Formula	Symmetry	System	Theory	Remark	Result	observed
Zr6CoZn2	P-62m	-	r2SCAN meta-GGA	-	average Bader charge of Zr 0.80 e; average Bader charge of Co -1.99 e; average Bader charge of Zn -1.39 e	-
Cs5HBrF3	Cm	-	GGA-PBEsol	-	E_f -1.98 eV/atom	-
Ir2PtNiSi4	Amm2	-	PET-OMat-S (machine-learned potential)	-	Voigt–Reuss–Hill shear modulus 72.14 GPa; Young's modulus (Voigt–Reuss–Hill average) 193.3 GPa; ν_VRH 0.340; speed of sound (longitudinal, polycrystalline) 5.082 km/s; transverse sound velocity v_t of the polycrystalline aggregate 2.504 km/s; θ_D from the mean sound velocity 351.2 K	-
Ga10Si2O19	Cmc21	-	r2SCAN meta-GGA	-	E_f -2.18 eV/atom	-
Sr2TeSe	R-3m	-	r²SCAN+rVV10	-	bulk modulus B 41 GPa	-
Zn4BiSe2Cl	I4/mmm	-	MACE-MPA-0 (machine-learned potential)	-	elastic stiffness constant C44 14.28 GPa; ν_VRH 0.334; speed of sound (longitudinal, polycrystalline) 3.562 km/s; transverse sound velocity v_t of the polycrystalline aggregate 1.776 km/s; θ_D from the mean sound velocity 214.6 K	-
ScNiP	Pnma	-	r2SCAN meta-GGA	-	Sc 3d projected DOS at the Fermi level (states/eV per Sc atom) 0.078; Ni 3d projected DOS at the Fermi level (states/eV per Ni atom) 0.047; P 3p projected DOS at the Fermi level (states/eV per P atom) 0.011	-
K6TlF12	R-3	-	r2SCAN meta-GGA	-	electron band mass 16.00 mₑ	-
NbMn2	Fd-3m	-	r2SCAN meta-GGA	-	shear modulus G 77.2 GPa; elastic modulus (E) 185 GPa; Poisson's ratio σ 0.20; crystallographic density D_x 7.64 g/cm^3; B 103 GPa; elastic anisotropy (universal index) 0.00	-
BaIn2ThTe4	P2/m	-	r²SCAN shifted to the HSE06 gap with spin–orbit coupling	-	refractive index n (λ → ∞) 3.18; clamped-ion dielectric permittivity ε(∞) 10.1; n at 589 nm 3.84; birefringence in the long-wavelength limit 0.301; birefringence Δn at 589 nm 0.304; threshold energy for direct absorption of 1 per micrometer 1.25 eV	-
NdBi2O4Br	P4/mmm	at 300 K	r2SCAN meta-GGA	-	wavenumber below which modes carry 50% of the heat in a polycrystal with 100 nm grains 68 1/cm; wavenumber below which modes carry 90% of the heat in a polycrystal with 100 nm grains 305 1/cm	-
SrAgSeF	P4/nmm	300 K	r2SCAN meta-GGA	-	lattice thermal conductivity along the a axis within a single 100 nm grain 1.4 W/m-K; b-axis lattice thermal conductivity of a single 100 nm grain 1.4 W/m-K; lattice thermal conductivity along the c axis within a single 100 nm grain 0.44 W/m-K	-
KSrGeCl5	C2/c	-	r²SCAN+rVV10	-	distance to the convex hull 102 meV atom⁻¹; cohesive energy 3.65 eV/atom; crystallographic density D_x 2.53 g/cm^3	-
Cr2CoRh9	P4/mmm	-	r2SCAN meta-GGA	-	magnetic moment on the chromium atom 2.78 μ_B; magnetic moment on the cobalt atom -2.19 μ_B	-
Ca2Ag2SeTeF2	P4mm	-	vdW-DF3-opt2	-	E_f -2.03 eV/atom	-
W4Cu	I4/m	-	r²SCAN+SOC	doubtful: the average over energy may be far from the value at the Fermi level itself, and can even change the other way	near-Fermi-level density of states (DOS, window half-width ≈ 0.2 eV) 0.639 states/eV per atom	-
NiAs(10-10) [P63/mmc]/Bi2Se3(0001) [R-3m]	-	-	r²SCAN+rVV10	this method failed a lab check: work of separation	work of separation 0.36 J m⁻²	-
SiO2(100) [P41212]/ZrO2(110) [Fm-3m]	-	-	r²SCAN+rVV10	-	closest atomic contact across the interface 1.62 Å	-
D019 V3Sn	P63/mmc	-	MACE-MPA-0 (machine-learned potential)	-	cell volume per atom 15.5 Å3/atom	volume 15.99 Å³/atom (diffraction)
BaNi(CO3)2	R-3m	-	r²SCAN+U	-	net magnetic moment μ 0.00 Bohr magnetons per atom	-
NiAs-type ScTe	P63/mmc	-	r2SCAN meta-GGA	-	bulk modulus B 67 GPa	-
Sr3Co(CN)3	P63/m	S on N's site	r²SCAN with HSE06 band edges	further charges may be stable	zero-phonon line energy E_ZPL for capture of a hole by the defect with charge -2 1.15 eV; reorganisation energy λ for hole capture by a centre of charge -2 0.56 eV; average vibrational quantum for hole capture by a center of charge -2 65 meV; S (Huang–Rhys, lower bound) for h⁺ capture at q = -2 8.6; crossing-point barrier for nonradiative multiphonon hole capture by the center in charge state -2 0.15 eV; E_em (radiative h⁺ capture, initial charge -2) 0.58 eV	-
MgFe3(PO4)3	P1	-	r²SCAN+U	-	average Bader charge of Mg 1.78 e; average Bader charge of Fe 1.67 e; average Bader charge of P 3.89 e; average Bader charge of O -1.54 e	-
CdLaPt2Al2	P-3m1	-	GGA-PBEsol	-	near-Fermi-level density of states (DOS, window half-width ≈ 0.2 eV) 0.513 states/eV per atom; Voigt–Reuss–Hill shear modulus 40.10 GPa; Young's modulus (Voigt–Reuss–Hill average) 107.2 GPa; elastic stiffness constant C11 199.7 GPa; elastic stiffness constant C12 96.64 GPa; elastic stiffness constant C13 79.16 GPa	-
MgAl2Se4	I-4	p-type carriers	HSE06 with spin–orbit coupling	-	maximum PF/τ at 300 K 17 ×10¹⁰ W/(m K² s); maximum PF/τ at 600 K 34 ×10¹⁰ W/(m K² s); maximum PF/τ at 900 K 41 ×10¹⁰ W/(m K² s)	-
RuSO4 (121) surface	Cmcm	-	r2SCAN meta-GGA	-	specific surface energy 0.50 J m⁻²	-
Na2TlInSe4	I-4	-	r²SCAN+rVV10	-	shear modulus G 5.7 GPa; elastic modulus (E) 15.7 GPa; Poisson's ratio σ 0.39; crystallographic density D_x 4.70 g/cm^3; B 15.5 GPa; elastic anisotropy (universal index) 10	-
NaZnSH	R-3m	-	r2SCAN meta-GGA	-	E_f -0.78 eV/atom	-
CdMnSSe	Pmm2	without spin polarization	GGA-PBEsol	-	cell volume per atom 20.6 Å3/atom	-
MnNi9Sb2	P4/mmm	-	r2SCAN meta-GGA	-	Mn 3d projected DOS at the Fermi level (states/eV per Mn atom) 0.10; Ni 3d projected DOS at the Fermi level (states/eV per Ni atom) 0.54; Sb 5s projected DOS at the Fermi level (states/eV per Sb atom) 0.015; Sb 5p projected DOS at the Fermi level (states/eV per Sb atom) 0.25	-
pyrite-type MgSe2 (100) surface	-	-	r2SCAN meta-GGA	-	specific surface energy 0.39 J m⁻²	-
GaAlSb2	P-4m2	holes	HSE06 with spin–orbit coupling	-	Seebeck coefficient at 300 K and a carrier concentration of 1e+18 cm⁻³ 410 μV K⁻¹; Seebeck coefficient at 300 K and a carrier concentration of 1e+19 cm⁻³ 219 μV K⁻¹; Seebeck coefficient at 300 K and a carrier concentration of 1e+20 cm⁻³ 76 μV K⁻¹; Seebeck coefficient at 300 K and a carrier concentration of 1e+21 cm⁻³ 27 μV K⁻¹	-